Calculated properties

r²SCAN+SOC gives Cd1 Se1 Te2 Zn2 in I-4m2 a V/N of 29 Å³ per atom.
r2SCAN meta-GGA predicts that Cu2 Ni1 Sn4 in C2/m has a V/N of 19 Å³ per atom.
As measured, Al (Fm-3m) has a volume of 16.41 Å³/atom (diffraction). r2SCAN meta-GGA gives Al in Fm-3m a V/N of 16 Å³ per atom.
Experiment gives unstrained InSb (F-43m) a volume of 33.85 Å³/atom (diffraction). TPSS predicts that zinc-blende InSb in F-43m (+0.8% biaxial strain in the (110) plane) has a V/N of 36 Å³ per atom.
In experiments on C4H9N7 (P21/m), the volume is 9.42 Å³/atom (273 K, diffraction). rVV10 predicts that C4H9N7 in P21/m has a V/N of 9 Å³ per atom.
DFT (PBEsol) gives Cr1 Cu1 Ta2 in Fm-3m a V/N of 15 Å³ per atom.
DFT (PBEsol) predicts that Bi1 Cr1 S2 in R-3m has a V/N of 21 Å³ per atom.
r²SCAN+rVV10 predicts that Ag2Hg2NiF18 in P-3 has a V/N of 13 Å³ per atom.
r2SCAN meta-GGA predicts that Ag5 Ba2 Ga4 in C2/m has a V/N of 24 Å³ per atom.
Experimentally, C4H10CuN2O4 (C2/m) has a volume of 8.67 Å³/atom (293 K, diffraction). r²SCAN+rVV10 gives C4H10CuN2O4 in C2/m a V/N of 8 Å³ per atom.
In the lab, unstrained Ba1 Li2 O4 Si1 (P63cm) shows a volume of 12.55 Å³/atom (298 K, diffraction). DFT (PBEsol) gives Ba1 Li2 O4 Si1 in I-42m (under biaxial strain of -2% in the (100) plane) a V/N of 12 Å³ per atom.
r2SCAN meta-GGA predicts that Sr2LaTaO6 in P21/c has a V/N of 15 Å³ per atom.